First-principles data

When Sc2SiTe [R-3m] (+2% biaxial strain in the (10-10) plane, other dimensions held) is calculated with HSE03+SOC, the theoretical band gap is 0.00 eV.
When CsGaO10P2U [P-1] is calculated with r2SCAN meta-GGA, the cell volume per atom is 17.4 Å³ per atom. In the lab, CsGaO10P2U (P-1) shows a volume of 17.00 Å³/atom (193 K, diffraction).
When CrPdAu6 [P4/mmm] is calculated with r2SCAN meta-GGA, the mean atoms-in-molecules (AIM) basin volume for Cr is 11.3 Å³, the mean atoms-in-molecules (AIM) basin volume for Pd is 15.5 Å³ and the mean atoms-in-molecules (AIM) basin volume for Au is 18.2 Å³.
We ran r2SCAN meta-GGA on N4Sc2W [Cm] and found that its density ρ is 5.78 g/cm3 and its cohesion energy is 6.33 eV atom⁻¹.